Computed values

InLiF₄ (space group Pbcn)
functional: DFT-r2SCAN
high-frequency edge of the phonon DOS: 593 cm⁻¹
maximum longitudinal phonon frequency at the Gamma point: 593 cm⁻¹
mean vibrational frequency: 288 cm⁻¹
first-moment Debye temperature: 553 K
maximum phonon gap: 0 cm⁻¹
vibrational zero-point energy: 53.6 meV per atom

GeO2 (space group I41/amd)
functional: DFT (LDA)
mean atomic volume: 10 Å3/atom
expt.: GeO2 (P42/mnm): volume 9.22 Å³/atom (diffraction)

LuPO₄ (space group P4/nbm)
functional: DFT-PBEsol
mean atomic volume: 10 Å3/atom
expt.: LuPO4 (I41/amd): volume 11.45 Å³/atom (diffraction)

Cu₂Y₃Si₃ (space group Cmcm)
functional: DFT-r2SCAN
mean Bader charge on yttrium atoms: 1.68 e
mean Bader charge on copper atoms: -0.81 e
mean Bader charge on silicon atoms: -1.14 e

TaAlCaO₅ (space group P2₁/c)
functional: DFT-r2SCAN
minimum aluminum–oxygen bond distance d_min: 1.75 Å
minimum tantalum–oxygen bond distance d_min: 1.96 Å
minimum calcium–oxygen bond distance d_min: 2.31 Å

InAlB2As4 (space group Pmm2)
functional: PET-OMat-S (machine-learned potential)
mean atomic volume: 20 Å3/atom

NaAuS₂O₈ (space group P2₁/c)
functional: DFT-r2SCAN
DOS effective mass md* of the conduction band: 25 m₀
effective DOS Nc (T = 300 K): 3.1e+21 cm⁻³
energy distance from the lowest conduction band to the next: 0.00 eV
hole effective mass mh*: 6.4 m₀
hole DOS effective mass: 5.7 m₀
valence band effective density of states Nv at 300 K: 3.4e+20 cm⁻³

HgCu₄Nd (space group F-43m)
functional: DFT-PBEsol
remark: 4f levels left out
calculated Eg: 0.0 eV

CaF2-type Ga₂Pt
functional: DFT-r2SCAN
formation energy from the elements: -0.6 eV per atom

CO₂ (space group Pbcn), P = 4 GPa
functional: vdW-DF3-opt2
remark: without LO-TO splitting
highest optical phonon frequency at Γ: 2364 cm⁻¹
expt.: CO2 (alpha-CO2 (cubic), Pa-3): highest zone-centre phonon 2344 cm⁻¹ (film, 65 K, infrared transmission spectroscopy)

Y8Sb3AsTe4 (space group R-3m)
functional: r2SCAN+rVV10
minimum yttrium–arsenic bond distance d_min: 2.91 Å
minimum yttrium–antimony bond distance d_min: 3.01 Å
minimum yttrium–tellurium bond distance d_min: 3.11 Å

PdBiSbO₆ (space group P-31c), absolute temperature 300 K
functional: DFT-r2SCAN
wavenumber below which vibrational modes carry 50% of the heat current: 64 cm⁻¹
wavenumber below which vibrational modes carry 90% of the heat current: 218 cm⁻¹